{"compound": "ZrMn4P2", "space_group": "Cmmm", "method": "r2SCAN meta-GGA", "formation enthalpy [eV per atom]": -0.58}
{"compound": "YInTe2", "space_group": "R-3m", "method": "DFT (PBE)", "formation enthalpy [eV per atom]": -1.00}
{"compound": "TiNbCaSrO6", "space_group": "Pmmm", "method": "DFT (PBEsol)", "formation enthalpy [eV per atom]": -3.10}
{"compound": "V2O5", "space_group": "P321", "method": "r²SCAN+rVV10", "formation enthalpy [eV per atom]": -2.41, "experiment": "V2O5 (Pmmn): formation enthalpy -1551 kJ/mol (powder, 298 K, standard enthalpy quoted from the CRC Handbook)"}